First-principles data

Calculations on Y3InSe6 (space group Cmc21) with r2SCAN+rVV10 yield a 11 component of the elastic stiffness tensor in Voigt notation of 120 GPa, a 12 component of the elastic stiffness tensor in Voigt notation of 30.6 GPa, a 13 component of the elastic stiffness tensor in Voigt notation of 35.8 GPa, a 22 component of the elastic stiffness tensor in Voigt notation of 97.2 GPa, a 23 component of the elastic stiffness tensor in Voigt notation of 29.4 GPa and a 33 component of the elastic stiffness tensor in Voigt notation of 121 GPa.

Calculations on Co3NbRu3Ta (space group P-4m2, #115) with MACE-MPA-0 (machine-learned potential) yield a GH of 100.7 GPa, a VRH-averaged elastic modulus E of 266.9 GPa, an elastic constant C11 of 334.5 GPa, an elastic constant C12 of 207.3 GPa, an elastic constant C13 of 216.1 GPa and an elastic constant C33 of 342.5 GPa.

With DFT (r2SCAN), we obtain for FeS4Zr2 (space group Cm, #8) a Curie-Weiss temperature θCW of -76 K.

Calculations on interstitial vanadium in ILaO9V2 (space group Pbcm, #57) with r2SCAN with HSE06 band edges (remark: further charges may be stable) yield a zero-phonon line energy E_ZPL for capture of an electron by the defect with charge +3 of 2.00 eV, a relaxation energy for electron capture in charge state +3 of 0.62 eV, a vertical emission energy for radiative electron capture by the +3 state of 1.38 eV and an emission linewidth at room temperature for electron capture by the +3 charge state of 0.49 eV.

With DFT (r2SCAN), we obtain for a dilute P solute in V3SiC2 (space group P63/mmc) a solution energy of P on the C site of 1.42 eV, a heat of solution of phosphorus on the carbon sublattice at the solubility limit of 2.35 eV and a P_C defect relaxation volume ΔV_rel of 11.9 Å3.

With r2SCAN+U, we obtain for a randomly substituted solid solution of Mn0.833Ni2.167V2O8 (space group Cmce, #64) a mean absolute spin magnetic moment within Mn atomic spheres of 4.09 Bohr magnetons and a mean absolute spin magnetic moment within Ni atomic spheres of 1.68 Bohr magnetons.

With hybrid DFT (HSE06), we obtain for Nb5Sn (space group Cmmm, #65) a θD from elastic constants of 326.7 K.

With DFT (r2SCAN), we obtain for La3Ga5SiO14 (space group P3) (remark: signs depend on the cell's orientation) an ionic Pockels coefficient r13 of 6.46 pm/V, an ionic Pockels coefficient r33 of 5.99 pm/V, an ionic Pockels coefficient r11 of 2.74 pm/V, an ionic Pockels coefficient r41 of -1.68 pm/V, an ionic Pockels coefficient r22 of 1.31 pm/V and an ionic Pockels coefficient r51 of 0.29 pm/V.

With BLYP, we obtain for Heusler InNi2Ti a magnetic moment per atom of 0.0 μB/atom.

Calculations on niobium nitride (space group I4_1md, #109) with DFT (r2SCAN) yield an E_f of -1.3 eV per atom. In the lab, NbN (hexagonal) shows a formation enthalpy of -56.8 kcal/mol.

With optPBE-vdW, we obtain for CdO3V (space group I4/mcm, #140) a magnetic moment per atom of 0.2 μB/atom. In the lab, CdO3V (Pnma) shows a net moment of 0.2 μB/atom (roughly, at 2 K, by SQUID magnetometry, on a polycrystal).

Calculations on Pd4Tl3 (space group R-3, #148) with DFT (r2SCAN) yield an E_f of -0.2 eV per atom.

With DFT (r2SCAN), we obtain for Cu6IrZn10 (space group P-31m, #162) an Ir 5d contribution to N(EF) in states per eV per Ir atom of 0.87, a Cu 3d contribution to N(EF) in states per eV per Cu atom of 0.092 and a Zn 3d contribution to N(EF) in states per eV per Zn atom of 0.008.

With DFT (r2SCAN), we obtain for AuCoGa4Sc2 (space group Amm2, #38) a worst-axis ρ0λ of 31.1 ×10⁻¹⁶ Ω m².

With r2SCAN+rVV10, we obtain for glassy Si0.66Ca0.21Y0.13O1.07N0.437 (remark: a learned potential made the glass) an average Born dynamical charge of calcium of 2.42 e, an average Born dynamical charge of nitrogen of -2.23 e, an average Born dynamical charge of oxygen of -1.93 e, an average Born dynamical charge of silicon of 3.13 e and an average Born dynamical charge of yttrium of 3.64 e.

Calculations on a (102)-oriented PW2 surface (space group P2_1/m, #11) with DFT (r2SCAN) yield a vacuum work function of 4.9 eV.

With DFT (r2SCAN), we obtain for Co15Cr2Sc2 (space group R-3m, #166) a Sc 3d contribution to N(EF) in states per eV per Sc atom of 0.53, a Cr 3d contribution to N(EF) in states per eV per Cr atom of 0.81 and a Co 3d contribution to N(EF) in states per eV per Co atom of 0.79.

With DFT (r2SCAN), we obtain for Au2Mg (space group Cmcm, #63) a minimum magnesium–gold bond distance d_min of 2.82 Å and a smallest gold–gold separation d_min of 2.83 Å.

With r2SCAN+D3(BJ), we obtain for Ga2Mg2Se5 (space group P-3m1, #164) a conduction-band effective mass of 0.15 m₀.

With r2SCAN with HSE06 band edges, we obtain for O vacancy in BaZnP2O7 (space group P-1) (site 2i at 0.07 0.89 0.3, in the growth that favours it most) a formation energy at the VBM for charge state +2 of -4.53 eV, a formation energy at the VBM for charge state +1 of -0.72 eV, a formation energy at the VBM for charge state 0 of 1.42 eV, a formation energy at the VBM for charge state -1 of 7.59 eV and a formation energy at the VBM for charge state -2 of 13.91 eV.

Calculations on interstitial H (H(i)) in 2H-tungsten disulfide (space group P6_3/mmc, #194) with r2SCAN+rVV10 with HSE06 band edges yield a zero-phonon energy for hole capture at a centre of charge 0 of 0.98 eV and a structural relaxation energy after a defect of charge 0 captures a hole of 0.58 eV.

Calculations on magnesium hafnate (space group R32, #155) with PET-OMAD-S (machine-learned potential) yield a lowest optical phonon frequency at Γ (imaginary shown as negative) of 153.4 cm^-1, a direction-averaged lattice contribution to the thermal conductivity at room temperature of 9.600 W m⁻¹ K⁻¹, a phonon thermal conductivity perpendicular to the c-axis at room temperature of 8.023 W m⁻¹ K⁻¹, a lattice thermal conductivity in the c direction at room temperature of 12.75 W m⁻¹ K⁻¹ and a Tr(κL)/3 at room temperature with zero isotopic mass variance of 9.651 W m⁻¹ K⁻¹.

With DFT (r2SCAN), we obtain for BaIn2La (space group P4/mmm, #123) an unscreened Drude plasma frequency ħω_p of 3.79 eV, a smallest principal value of unscreened ħω_p of 3.13 eV, a lowest volume plasmon energy Ep of 9.57 eV, a localized surface plasmon resonance quality factor −ε1/ε2 at 633 nm of 0.42, a solar absorptance αs (opaque) of 41 % and a daylight transmission at 10 nm thickness of 28 %.

With r2SCAN+rVV10, we obtain for CdGaCl4 (space group P-1) an E_hull of 52 meV per atom, an E_coh of 2.89 eV per atom and a crystallographic density Dx of 3.35 g/cm^3.

With DFT (r2SCAN), we obtain for Ce2SnO2 (space group I4/mmm) a CIELAB lightness L* of 71, an a* (CIELAB colour) of -7, a CIELAB b* (+ yellow, − blue) of 28 and a chroma (C*ab) of 29.

With r2SCAN+rVV10, we obtain for the tungsten ditelluride (001)/AlGaN2(010) [wurtzite (10-10)] interface (remark: this method failed a lab check: work of separation) a work of separation of 0.44 J m-2.

With DD-RSH-CAM, we obtain for Si substituting for Al (Si(Al)) in Al2As3Ga (space group Cc, #9) (site 4a at 0.0 0.25 0.5) an ε(+1/0) − Ev of 2.12 eV and a donor ionization energy (+1/0) of 0.04 eV.

Calculations on CrNi2Pd (space group P4/mmm, #123) with DFT (r2SCAN) yield a Cr-site Vzz of -0.37 ×10²¹ V/m², an asymmetry parameter of the electric field gradient at Cr of 0.00, a modulus of the chromium nuclear quadrupole coupling e²Qq/h of 1.34 MHz, a highest zero-field quadrupole resonance frequency of the Cr nuclei of 0.669 MHz, a Ni-site Vzz of -0.68 ×10²¹ V/m² and an asymmetry parameter of the electric field gradient at Ni of 0.58.

With DFT (r2SCAN), we obtain for Li6MgAl2 (space group Pnnm) a current spin polarization P (majority minus minority) of 0.00 %, a lowest intraband plasma frequency over all polarization directions of 4.16 eV, a largest plasma energy ħω_p along any direction of 5.79 eV, a ρλ figure of merit of 14.7 10⁻¹⁶ Ω m², a ρλ figure of merit along the optimum axis of 11.5 10⁻¹⁶ Ω m² and a product of bulk resistivity and mean free path along the least favourable axis of 18.1 10⁻¹⁶ Ω m².

With hybrid DFT (HSE06), we obtain for interstitial Cu (Cu(i)) in glassy Si40N40O20 (at.%) (mean over sites) (remark: this method missed its lab check in oxides; a learned potential made the glass) a vertical transition level (-1 → 0) relative to the valence band maximum of 1.58 eV and a vertical charge transition level below the CBM, charge -1 to 0 of 3.11 eV.

Calculations on RbUWO6 (space group Imma) with r2SCAN+U shifted to the HSE06 gap yield a long-wavelength refractive index of 2.04, an ion-clamped dielectric constant of 4.15, a real refractive index (589 nm) of 2.11, a long-wavelength birefringence of 0.032, a birefringence at 589 nm of 0.031 and an E_onset (direct absorption, α = 1/μm) of 4.05 eV.

With r2SCAN+U, we obtain for La3CeO4Cl4 (space group Pmm2) an E_hull of 0.0 meV per atom and a crystallographic density Dx of 5.41 g/cm^3.